Simulation summary

With PET-OMAD-S (machine-learned potential), we obtain for intermetallic Zr4PtZn (Cmmm) a volume of 19.6 Å³ per atom.
With r²SCAN, we obtain for intermetallic CaMg2Pt2 (P4/mbm) a volume of 18.1 Å³ per atom.
In experiments on OsSe2 (Pa-3), the volume is 17.52 Å³/atom (diffraction). Calculations on pyrite-type OsSe2 with r²SCAN+D4 yield a volume of 18.0 Å³ per atom.
In experiments on unstrained Sn (Fd-3m), the volume is 34.19 Å³/atom (diffraction). Calculations on alpha-Sn (Fd-3m) (+3% biaxial strain in the (001) plane) with PBEsol+D3(BJ) yield a volume of 34.6 Å³ per atom.
With MACE-MPA-0 (machine-learned potential), we obtain for the calcium lanthanum zirconium oxide CaLa2ZrO6 (R-3) a volume of 15.4 Å³ per atom.
With PBEsol, we obtain for TaVCo2 (P21/m) (at 12 GPa) a volume of 12.1 Å³ per atom.
With r²SCAN+rVV10, we obtain for the silver zinc indium telluride AgZn2InTe4 (I-42m) a volume of 30.8 Å³ per atom.
Measurements on RbPrSe2 (R-3m) find a volume of 32.34 Å³/atom (153 K, diffraction). With PBEsol, we obtain for the rubidium praseodymium selenide RbPrSe2 (R-3m) a volume of 31.6 Å³ per atom.
With rev-vdW-DF2, we obtain for Ga2TeS4 (C2/m) a volume of 23.5 Å³ per atom.
As measured, C6H9IO4 (P212121) has a volume of 9.51 Å³/atom (120 K, diffraction). Calculations on C6H9IO4 (P2_12_12_1) with r²SCAN+rVV10 yield a volume of 9.2 Å³ per atom.
Experiment gives Cl2Mg (R-3m) a volume of 21.88 Å³/atom (diffraction). With r²SCAN+rVV10, we obtain for α-Cl2Mg (R-3m) a volume of 22.1 Å³ per atom.
Calculations on Na3Ba3AsSb2 (P-62m) with HSE06 yield a volume of 33.9 Å³ per atom.
Calculations on S4Se2Ti2W (Cm) with r²SCAN+D3(BJ) yield a volume of 19.4 Å³ per atom.
With r²SCAN, we obtain for intermetallic Sr4CuAu3 (Pmm2) a volume of 29.2 Å³ per atom.
With LDA, we obtain for BrIPb (R-3m) a volume of 35.9 Å³ per atom.
Calculations on Na2MgSnSe4 (I-4) (at 1 GPa) with r²SCAN+rVV10 (remark: doubtful: it relaxed to a cell whose proportions differ from the given one's by over 8%) yield a volume of 27.0 Å³ per atom.
Calculations on MnPd12Ag3 (P4/mmm) with r²SCAN yield a volume of 15.3 Å³ per atom.
Calculations on RbTl2PaCl8 (P2/m) with r²SCAN+rVV10 yield a volume of 33.1 Å³ per atom.
With r²SCAN, we obtain for intermetallic Mg2RhZn (Pm) a volume of 15.8 Å³ per atom.
With LDA, we obtain for the zirconium gallium germanide ZrGa2Ge (P4/mmm) a volume of 16.7 Å³ per atom.
Calculations on InSbSSe2 (P3m1) with PET-OMAD-S+D3(BJ) (machine-learned potential) yield a volume of 23.5 Å³ per atom.
With r²SCAN, we obtain for Cu2La2O2SeTe (P4mm) a volume of 19.3 Å³ per atom.
Calculations on intermetallic TiNbWIr (F-43m) with r²SCAN yield a volume of 15.8 Å³ per atom.
Calculations on LaInHgS3 (Cmcm) with PET-OMAD-S+D3(BJ) (machine-learned potential) yield a volume of 25.3 Å³ per atom.